Simulation summary

When rhombohedral Rb2K2ZnSb2 (space group R-3m, no. 166) is calculated with r2SCAN, the non-SOC r2SCAN band gap is 1.34 eV. We ran r2SCAN on triclinic TlZnBr3 (space group P1, no. 1) and found that its non-SOC r2SCAN band gap is 3.98 eV. When SrIn2Se4 (space group Cccm) is calculated with r2SCAN, the non-SOC r2SCAN band gap is 2.25 eV. When orthorhombic BaAg2TiS4 (space group I222, no. 23) is calculated with r2SCAN, the non-SOC r2SCAN band gap is 0.59 eV. When monoclinic KNaCeSe3 (space group P21/m, no. 11) is calculated with r2SCAN, the non-SOC r2SCAN band gap is 0.94 eV. Measurements on SrGeO3 (cubic perovskite, Pm-3m) find a band gap of 2.7 eV. When monoclinic SrGeO3 (space group P21/c, no. 14) is calculated with r2SCAN, the non-SOC r2SCAN band gap is 4.10 eV. When rhombohedral Cs3Rb4KF8 (space group R-3m, no. 166) is calculated with r2SCAN, the non-SOC r2SCAN band gap is 6.17 eV. When Rb2Sr2UO6 (space group C2/m) is calculated with r2SCAN, the non-SOC r2SCAN band gap is 2.60 eV. We ran r2SCAN on trigonal AgHgAlF6 (space group P-31c, no. 163) and found that its non-SOC r2SCAN band gap is 1.37 eV. When C11H17NO6 (space group P21) is calculated with r2SCAN, the non-SOC r2SCAN band gap is 5.21 eV. We ran r2SCAN on orthorhombic Sr2ZnHfSe5 (space group Cmc21, no. 36) and found that its non-SOC r2SCAN band gap is 0.96 eV. When KLi2BO3 (space group Pnma) is calculated with r2SCAN, the non-SOC r2SCAN band gap is 4.91 eV. We ran r2SCAN on BaBi2O4 (space group R-3m) and found that its non-SOC r2SCAN band gap is 2.59 eV. When monoclinic Ag2HgGeTe2S2 (space group C2, no. 5) is calculated with r2SCAN, the non-SOC r2SCAN band gap is 0.43 eV. We ran r2SCAN on monoclinic Rb2PbZn2S4 (space group C2/m, no. 12) and found that its non-SOC r2SCAN band gap is 1.87 eV. When SrN2Br2 (space group C2/m) is calculated with r2SCAN, the non-SOC r2SCAN band gap is 5.50 eV. We ran r2SCAN on orthorhombic SrCaMgSbAs (space group Cmc21, no. 36) and found that its non-SOC r2SCAN band gap is 1.00 eV. We ran r2SCAN on monoclinic K2ThBr6 (space group P21/c, no. 14) and found that its non-SOC r2SCAN band gap is 4.54 eV. We ran r2SCAN on rhombohedral MgIn6Cl8 (space group R-3, no. 148) and found that its non-SOC r2SCAN band gap is 2.76 eV. We ran r2SCAN on orthorhombic Sr2ScAlS5 (space group Cmc21, no. 36) and found that its non-SOC r2SCAN band gap is 2.32 eV. When rhombohedral K2Zr(OH)6 (space group R-3, no. 148) is calculated with r2SCAN, the non-SOC r2SCAN band gap is 5.83 eV. When triclinic Ba(AsF6)F (space group P-1, no. 2) is calculated with r2SCAN, the non-SOC r2SCAN band gap is 4.96 eV. When orthorhombic Rb2USe3S (space group Immm, no. 71) is calculated with r2SCAN, the non-SOC r2SCAN band gap is 0.38 eV. When cubic NaRaTiNbO6 (space group F-43m, no. 216) is calculated with r2SCAN, the non-SOC r2SCAN band gap is 2.05 eV.